DFT results

KBaBiPoO<sub>6</sub> [P2<sub>1</sub>/m, no. 11] by r²SCAN -> worst-axis ρ<sub>0λ</sub> 114 ×10⁻¹⁶ Ω m²
TlMgAuSe<sub>2</sub> [P2/c, no. 13] by r2SCAN+rVV10 shifted to the HSE06 gap -> calculated energy difference ΔE (absorption onset minus band gap) 0.43 eV, photon energy at which the direct absorption coefficient reaches 10 μm⁻¹ 2.99 eV, optical absorption coefficient for vertical transitions at a wavelength of 589 nm 0.00 per μm, theoretical maximum power conversion efficiency of a 0.5 μm thick solar cell from direct absorption 12.1 %
ordered Sr<sub>0.9375</sub>Ca<sub>0.0625</sub> [P4/mmm, no. 123] by r²SCAN -> Sr-4d N(E<sub>F</sub>) per eV per Sr atom 0.54, Ca-3d N(E<sub>F</sub>) per eV per Ca atom 0.35
wurtz-stannite AgCd<sub>2</sub>GaSe<sub>4</sub> by r2SCAN + SOC (remark: The undoped crystal's own electrons and holes change the coefficient by 10 μV/K or more up to 10¹⁸ per cm³ at 900 K, and the second set's often at heavier doping and lower temperature too. Those values hang on the gap, and on giving electrons and holes the same relaxation time. r2SCAN usually makes a gap too narrow. HSE06 gives these bands a gap of 1.46 eV) -> Seebeck coefficient S<sub>a</sub> of the undoped material at 600 K -708 uV/K, Seebeck coefficient S<sub>a</sub> of the undoped material at 900 K -482 uV/K, S<sub>b</sub> (undoped, 600 K) -568 uV/K, S<sub>b</sub> (undoped, 900 K) -415 uV/K, Seebeck tensor component S<sub>cc</sub> at 600 K without doping -712 uV/K, Seebeck tensor component S<sub>cc</sub> at 900 K without doping -477 uV/K
Pr<sub>2</sub>Co<sub>2</sub>I [P6<sub>3</sub>/mmc, no. 194], (10-10) facet, top layer Co<sub>2</sub>I, then 4 Pr by r2SCAN+rVV10 (remark: 4f moments left out) -> sphere-integrated magnetic moment of the topmost cobalt atoms 1.62 Bohr magnetons
LiTiVO4 [P4322] by r2SCAN+U -> E<sub>f</sub> -2.85 eV per atom
LaGe [Cmcm, no. 63] by isotropic Eliashberg theory in r2SCAN -> superconducting transition temperature from isotropic Eliashberg theory 0.8 K
CdSnVF<sub>6</sub> [P-31c, no. 163] by r2SCAN+U shifted to the HSE06 gap -> static refractive index n(0) 1.70, high-frequency dielectric constant 2.88, real refractive index (589 nm) 1.75, long-wavelength birefringence 0.018, birefringence at 589 nm 0.027, photon energy at which the direct absorption coefficient reaches 1 μm⁻¹ 2.55 eV
double perovskite Cs<sub>2</sub>NaFeCl<sub>6</sub> [Fm-3m, no. 225] by PBE0 -> calculated electronic band gap 3.91 eV; vs measured: band gap 2.07 eV
CsUIrO<sub>6</sub> [Imma, no. 74] by r²SCAN -> distance to the convex hull 18 meV/atom, atomisation energy per atom 5.53 eV per atom, density 7.25 g/cm3, formation energy per atom including spin-orbit coupling -2.208 eV per atom
monoclinic ZrO2 [P21/c], Sc on Zr's site next to Si on Zr's site by r²SCAN (remark: the host may rearrange around Sc_Zr–Si_Zr(+1)) -> (+1/0) donor level above the valence band -0.06 eV
Ti<sub>2</sub>CN [P4/mmm, no. 123], temp. 300 K by r²SCAN -> median mean free path Λ of thermal energy carriers 72 nm, v<sub>median</sub> of heat-carrying phonons 5.3 km/s, τ<sub>median</sub> of heat-conducting phonons 14 ps
V<sub>2</sub>MnFeIr<sub>2</sub>Al<sub>2</sub> [P-4m2, no. 115] by r²SCAN -> Al quadrupolar coupling constant C<sub>Q</sub> (absolute value) 0.667 MHz, highest nuclear quadrupole resonance frequency of aluminum 0.183 MHz
GeV<sub>2</sub>S<sub>4</sub> [C2/m, no. 12] by r²SCAN (remark: metallic, and in good metals electrons carry most of the heat) -> B/G 1.38, speed of sound (longitudinal) 5.52 km/s, transverse wave speed c<sub>T</sub> 3.35 km/s, mean sound velocity v<sub>m</sub> 3.70 km/s, θ<sub>Debye</sub> 419 K, κ<sub>L</sub>,min 0.98 W/m-K
C<sub>14</sub>H<sub>32</sub>B<sub>2</sub>CoO<sub>18</sub> [P-1, no. 2] by r2SCAN+rVV10 shifted to the HSE06 gap -> refractive index along the a axis at 589 nm 1.47, n(589 nm, E nearly ⊥ ac) 1.68, n at 589 nm along the indicatrix axis 4° from the crystallographic c axis 1.72
Hf<sub>8</sub>RhCu<sub>3</sub> [P4/mmm, no. 123] by r²SCAN -> optical dielectric constant (real part, 633 nm) 2.6, imaginary part of the relative permittivity at 633 nm 20